The first ionization energy of technetium (Tc) is 7.12 eV. Tables give the first ionization energy of ruthenium (Ru) as 7.36 eV. In the gas phase, rhodium (Rh) has a first ionization energy of 7.46 eV as a free atom. For palladium (Pd), the first ionization energy is 8.34 eV.